formula, space group, case, measured, method, remark, ΔE_f [eV/atom]
Rb5SI2Br, "Cmcm, No. 63", -, -, r²SCAN+rVV10, -, -1.6
Y5HgTe4, "I4/m, No. 87", -, -, r²SCAN+rVV10, -, -1.4
BiFeTaO6, P42nm, -, -, r²SCAN+U, -, -2.0
Ti3FeIr2GaAl2, "Amm2, No. 38", -, -, r2SCAN, -, -0.7
Y2W2O7, "C2, No. 5", -, -, r²SCAN+U, -, -2.8
Ni0.5Fe0.5MoO4, "P2/c, No. 13", random substitutional alloy, -, r²SCAN+U, "The cell didn't keep the structure that is given, since the atoms of one kind of site moved 0.09 Å together, so its values are those of a distorted form", -1.8
K3SmAs2S8, "C2/c, No. 15", -, -, PBEsol, -, -0.9
SrLa2MgN, "P4/mmm, No. 123", -, -, r²SCAN+rVV10, -, -0.6
Ag2ScInBr6, "R3, No. 146", -, -, r2SCAN, -, -1.2
La2MgNiBi, P4/mmm, -, -, r²SCAN+rVV10, -, -0.6
ScRhCl6, C2, -, -, r²SCAN+rVV10, -, -1.7
BaYAg4, "F-43m, No. 216", -, -, r²SCAN-L, -, -0.1
NaAgPuI6, P312, -, -, r²SCAN+rVV10, -, -1.0
La2RhCu, "P2_1/m, No. 11", -, -, r2SCAN, -, -0.5
Y2NiP, Amm2, -, -, mBEEF, -, -1.0
KSr5Ti4TaVN12, "P4mm, No. 99", -, -, r2SCAN, -, -1.5
Zr3Ni6P5, "Pmmn, No. 59", -, -, r2SCAN, -, -1.0
SnTiS2Se2, "P3m1, No. 156", -, -, revTPSS, doubtful: it includes the strain energy of another functional's geometry, -0.8
Cu3NO3Se, "R3c, No. 161", -, -, MACE-MPA-0 (machine-learned potential), -, -0.2
CeInSe2, "R-3m, No. 166", -, -, r²SCAN+rVV10, -, -1.5
PtIn2, "Fm-3m, No. 225", -, -, MACE-MPA-0 (machine-learned potential), -, -0.5
Bi2Se3, "C2/m, No. 12", -, "Bi2Se3 (R-3m): formation enthalpy -139.6 kJ/mol, or -0.2894 eV/atom (powder, 298 K, EMF of concentration cells)", r²SCAN+rVV10, -, -0.4
W2O2Cl3F3, "Pm, No. 6", -, -, LDA, doubtful: it includes the strain energy of another functional's geometry, -2.1
CaAu8In2, "C2/m, No. 12", -, -, r2SCAN, -, -0.3
Zn4B6O12Se, "I-43m, No. 217", -, -, r2SCAN, -, -2.2
ScIn2BN4, "R3m, No. 160", -, -, PBEsol, -, -0.3
Ba2TiNbS6, R-3m, -, -, r2SCAN, -, -1.8
PbHgSe2, "C2/m, No. 12", -, -, WC, -, -0.4
CaCo2O4, "I4_1/a, No. 88", -, -, r²SCAN+U, -, -1.8
CuMnPu2O8, "Cmmm, No. 65", -, -, r²SCAN+U, -, -2.2
Nb2Rh2GaBi, "I-42d, No. 122", -, -, r2SCAN, -, -0.4
infinite-layer BaCuO2, -, -, -, r²SCAN+D3(BJ), -, -1.8